crystal, symmetry, system, method, remark, result, measured
NbO, P4/nmm, -, r2SCAN, -, average DOS within approximately ±0.2 eV of the Fermi level 0.706 states/eV per atom; Fermi-surface average of v_F 3.545 10⁵ m/s, -
InPd2Hf, P4/mmm, -0.8% biaxial strain in the (001) plane, r2SCAN+SOC, -, average DOS within approximately ±0.2 eV of the Fermi level 0.458 states/eV per atom; Fermi-surface average of v_F 4.527 10⁵ m/s; E(ε) − E(0) 1.501 meV/atom; ⟨σ_∥⟩ (tension positive) -1.477 GPa, -
NiPdGe2, P2_1/m, -3.6% uniaxial strain along [001], rev-vdW-DF2, -, "average DOS within approximately ±0.2 eV of the Fermi level 0.326 states/eV per atom; uniaxial stress (+ tensile, − compressive) -3.279 GPa", -
Cr3N2, R-3m, -, PBEsol, doubtful, average DOS within approximately ±0.2 eV of the Fermi level 0.846 states/eV per atom; spin polarization near the Fermi level -9.43 %; Hill-averaged shear modulus G_H 77.75 GPa; E_VRH 206.0 GPa; C11 318.7 GPa; C12 99.18 GPa, -
Zr3Te, Pm-3m, on the lattice of Ti3Te, r2SCAN+SOC, -, average DOS within approximately ±0.2 eV of the Fermi level 0.976 states/eV per atom, -
CuPt2Ti, I4/mmm, -, r2SCAN, -, average DOS within approximately ±0.2 eV of the Fermi level 0.420 states/eV per atom; Fermi-surface average of v_F 5.100 10⁵ m/s, -
AlGa2BSb4, P3m1, +2% biaxial strain in the (0001) plane, PBEsol, -, average DOS within approximately ±0.2 eV of the Fermi level 0.060 states/eV per atom; E(ε) − E(0) 8.076 meV/atom; ⟨σ_∥⟩ (tension positive) 2.396 GPa, -
YB6, Pm-3m, +2% biaxial strain in the (110) plane, LAK, -, average DOS within approximately ±0.2 eV of the Fermi level 0.121 states/eV per atom; E(ε) − E(0) 7.503 meV/atom; ⟨σ_∥⟩ (tension positive) 6.012 GPa, -
L12 Ru3Nb, -, -0.8% biaxial strain in the (111) plane, HSE06, -, average DOS within approximately ±0.2 eV of the Fermi level 0.869 states/eV per atom; Fermi-surface average of v_F 6.156 10⁵ m/s; E(ε) − E(0) 3.676 meV/atom; ⟨σ_∥⟩ (tension positive) -5.244 GPa, -
GeIn2S2Te2, R3m, on the lattice of SnIn2S2Te2, rVV10, -, average DOS within approximately ±0.2 eV of the Fermi level 0.296 states/eV per atom, -
Mn2PbHgTe4, C2/m, -, r2SCAN, -, average DOS within approximately ±0.2 eV of the Fermi level 0.396 states/eV per atom; spin polarization near the Fermi level 46.69 %; largest single-site spin moment (m_max) 4.279 μB, -
RuTi3, Fm-3m, -, r2SCAN+SOC, -, average DOS within approximately ±0.2 eV of the Fermi level 0.688 states/eV per atom; largest single-site spin moment (m_max) 1.236 μB; largest single-atom μ_orb (magnitude) 0.021 μB; relative energy E_rel (reference: Immm structure) 70.05 meV/atom, -
HfPbS3Te, P3m1, on the lattice of HfSnS3Te, rVV10, -, average DOS within approximately ±0.2 eV of the Fermi level 0.478 states/eV per atom, -
AlV5, Cmmm, -, HSE06, -, average DOS within approximately ±0.2 eV of the Fermi level 0.569 states/eV per atom; Hill-averaged shear modulus G_H 71.89 GPa; E_VRH 191.1 GPa; Poisson's ratio ν_H in the Hill approximation 0.329; isotropic aggregate V_P 6.966 km/s; transverse acoustic velocity v_T in polycrystalline form 3.518 km/s, -
NbWSiC3, P3m1, -0.8% biaxial strain in the (10-10) plane, PBEsol, -, average DOS within approximately ±0.2 eV of the Fermi level 0.428 states/eV per atom; E(ε) − E(0) 2.161 meV/atom; ⟨σ_∥⟩ (tension positive) -3.604 GPa, -
Pt3Cu2, P-3m1, -, r2SCAN, -, average DOS within approximately ±0.2 eV of the Fermi level 1.296 states/eV per atom, -
GaCuAgSc, F-43m, -, LDA, -, average DOS within approximately ±0.2 eV of the Fermi level 0.369 states/eV per atom; Fermi-surface average of v_F 6.067 10⁵ m/s, -
AlGa2N2As, P3m1, -, r2SCAN, -, average DOS within approximately ±0.2 eV of the Fermi level 0.086 states/eV per atom; intraband plasma frequency ω_p (isotropic average) 2.537 eV; intraband plasma frequency ω_p (E ∥ ab) 2.834 eV; ρ × λ (directional average) 50.01 10⁻¹⁶ Ω m²; in-plane ρ_0 × λ (⊥ c) 41.50 10⁻¹⁶ Ω m², -
AlMoV2, P4_2/mmc, -1% uniaxial strain along [110], MS-PBEl, -, average DOS within approximately ±0.2 eV of the Fermi level 1.327 states/eV per atom, -
GaIn2Te2S, P4mm, at 4 GPa, r2SCAN+D3(BJ), -, average DOS within approximately ±0.2 eV of the Fermi level 0.366 states/eV per atom, -
Sn3Cd5, P4/mmm, -, rev-vdW-DF2, -, average DOS within approximately ±0.2 eV of the Fermi level 0.394 states/eV per atom, -
Pb5Ti3, Pmmm, -, PBEsol, -, average DOS within approximately ±0.2 eV of the Fermi level 0.678 states/eV per atom, -
Al6CuAg, Fm-3m, -, r2SCAN-L, doubtful, average DOS within approximately ±0.2 eV of the Fermi level 0.409 states/eV per atom, -
AmO2, Fm-3m, +1.5% biaxial strain in the (001) plane, PBEsol, doubtful, average DOS within approximately ±0.2 eV of the Fermi level 0.982 states/eV per atom; Fermi-surface average of v_F 1.860 10⁵ m/s; spin polarization near the Fermi level 100 %, -
Bi2SnHf6, P-62m, -, HSE06, -, average DOS within approximately ±0.2 eV of the Fermi level 0.279 states/eV per atom; Hill-averaged shear modulus G_H 42.19 GPa; E_VRH 113.0 GPa; C11 176.3 GPa; C12 111.0 GPa; C13 79.94 GPa, -
Pt6In2N, Fm-3m, -, LDA, -, average DOS within approximately ±0.2 eV of the Fermi level 0.687 states/eV per atom, -
TiHf2Ag, P4/mmm, -, HISS, -, average DOS within approximately ±0.2 eV of the Fermi level 0.426 states/eV per atom; Fermi-surface average of v_F 3.065 10⁵ m/s; Hill-averaged shear modulus G_H 64.49 GPa; E_VRH 163.0 GPa; C11 210.5 GPa; C12 43.57 GPa, -
NiSc5, C2/m, at 4 GPa, PBEsol, -, average DOS within approximately ±0.2 eV of the Fermi level 1.228 states/eV per atom, -
AlB2-type CrB2, -, -, LDA, -, average DOS within approximately ±0.2 eV of the Fermi level 0.851 states/eV per atom; Fermi-surface average of v_F 2.642 10⁵ m/s; spin polarization near the Fermi level 48.23 %; largest single-site spin moment (m_max) 0.692 μB, "ordered moment 0.5 μB (hexagonal C32 (AlB2-type), single crystal, for Cr, neutron scattering)"
NiGe, C2/m, +1.5% biaxial strain in the (001) plane, AM05, -, average DOS within approximately ±0.2 eV of the Fermi level 0.407 states/eV per atom, -
IrBa2O6, Fm-3m, -, r2SCAN+SOC, -, average DOS within approximately ±0.2 eV of the Fermi level 0.609 states/eV per atom, -
AlAuNiZr, P-3m1, -, BEEF-vdW, -, average DOS within approximately ±0.2 eV of the Fermi level 0.545 states/eV per atom, -